Calculations on the (11-20) surface of MgZnSe2 [P3m1] (6.2 Å film) with PBE yield a VBM depth below vacuum of 5.97 eV.
With PBEsol, we obtain for cubic SrMgTl2 intermetallic [Fm-3m, No. 225] a formation enthalpy of -0.33 eV/atom.
With r2SCAN+U, we obtain for monoclinic lithium cobalt oxide LiCo2O4 [P2/m, No. 10] a mean atomic volume of 9.3 Å^3/atom.
With LDA, we obtain for tetragonal NbRu2Ir intermetallic [P4/mmm, No. 123] a D(E) averaged from about 0.2 eV below to about 0.2 eV above E_F of 0.891 states/eV per atom and a Fermi-surface average of v_F of 4.954 10⁵ m/s.
Calculations on cubic SrCaNH [F-43m, No. 216] with r2SCAN yield a density ρ of 3.33 g/cm3, an energy relative to the most stable decomposition products of 17 meV atom⁻¹ and a cohesive energy of 3.59 eV/atom.
With r2SCAN, we obtain for tetragonal LiClF2 [I-42d, No. 122] a r2SCAN electronic dielectric constant of 2.37.
With r2SCANh, we obtain for triclinic MnFeP2O7 [P1, No. 1] an energy gap at the r²SCANh level of 2.97 eV and an offset of the lowest direct bandgap above the fundamental bandgap with the r2SCANh hybrid functional of 0.02 eV.
Calculations on anatase-type SnO2 [I41/amd] with BLYP yield a mean atomic volume of 14.7 Å^3/atom. Experimentally, SnO2 (P42/mnm) has a volume of 11.91 Å³/atom (diffraction).